Computed values

Within DFT-PBEsol, hexagonal Ta2PtAl3 in P6_3/mmc is found to have a volume of 15.2 Å3/atom.

Within DFT (r2SCAN), tetragonal Er2NiH6 in I4/mmm is found to have a volume of 8.4 Å3/atom.

monoclinic ZrIr3Ge2Si2 in Pm was studied in MACE-MPA-0 (machine-learned potential), where its volume equals 16.9 Å3/atom.

monoclinic Ba3CuU2S9 in Cm was studied in r2SCAN+rVV10, where its volume equals 25.3 Å3/atom.

Within DFT (r2SCAN), monoclinic Co2SbAsS2 in P2_1 is found to have a volume of 15.5 Å3/atom.

trigonal Ti3VAl2N2 in P-3m1 was studied in DFT (r2SCAN), where its volume equals 12.7 Å3/atom.

stannite Cu2HgGeS4 was studied in DFT (LDA), where its volume equals 18.9 Å3/atom. Experiment gives it a volume of 19.84 Å³/atom (diffraction).

Within DFT-PBEsol, half-Heusler NbIrGe (-3% [111] uniaxial strain) is found to have a volume of 17.4 Å3/atom. Experimentally, unstrained NbIrGe (Pnma) has a volume of 15.52 Å³/atom (diffraction).

orthorhombic Ca3In2Sn3 in Cmcm was studied in DFT (r2SCAN), where its volume equals 28.6 Å3/atom.

Within PET-OMat-S (machine-learned potential), monoclinic Nb2NiPt in C2/m is found to have a volume of 15.6 Å3/atom.

Within DFT (r2SCAN), Sr5Mn5O13 in P4/m is found to have a volume of 12.2 Å3/atom. Experimentally, Sr5Mn5O13 (P4/m) has a volume of 12.29 Å³/atom (293 K, diffraction).

Within r2SCAN+U+rVV10, monoclinic CsHgFe2Cl8 in C2 is found to have a volume of 29.1 Å3/atom.

wurtzite-stannite copper cadmium germanium sulfide in Pmn2_1 was studied in r2SCAN+rVV10, where its volume equals 19.5 Å3/atom. Experiment gives it a volume of 19.85 Å³/atom (diffraction).

Nb2AuAl in I4/mmm was studied in DFT (r2SCAN), where its volume equals 16.8 Å3/atom.

orthorhombic Fe6GaAl5 in Cmmm was studied in DFT (r2SCAN), where its volume equals 12.8 Å3/atom.

orthorhombic Sn4As3Se in Cmmm was studied in SevenNet-0 (machine-learned potential), where its volume equals 25.2 Å3/atom.

Within SCAN+rVV10, tetragonal BiAsS4 in I-4 (remark: doubtful: it relaxed to a cell whose proportions differ from the given one's by over 8%) is found to have a volume of 26.3 Å3/atom.

Within DFT (r2SCAN), tetragonal Hf4RhAl in I422 is found to have a volume of 19.5 Å3/atom.

hexagonal CoNi2InSb in P-6m2 (-0.75% [1-100] uniaxial strain) was studied in MACE-MPA-0 (machine-learned potential), where its volume equals 15.6 Å3/atom.

tetragonal tin monoselenide (SnSe) in I4/m was studied in hybrid DFT (HSE06), where its volume equals 34.6 Å3/atom. Experiment gives SnSe (Fm-3m) a volume of 27.27 Å³/atom (diffraction).

orthorhombic TaVC2 in Pmmn was studied in MACE-MPA-0 (machine-learned potential), where its volume equals 10.2 Å3/atom.

Within SCAN, LuPd3 in Pm-3m is found to have a volume of 16.3 Å3/atom. As measured, LuPd3 (Pm-3m) has a volume of 16.35 Å³/atom (diffraction).

monoclinic Fe2Ni3 in C2/m was studied in DFT (r2SCAN), where its volume equals 11.1 Å3/atom.

CuGaSn in F-43m was studied in DFT (LDA), where its volume equals 18.0 Å3/atom.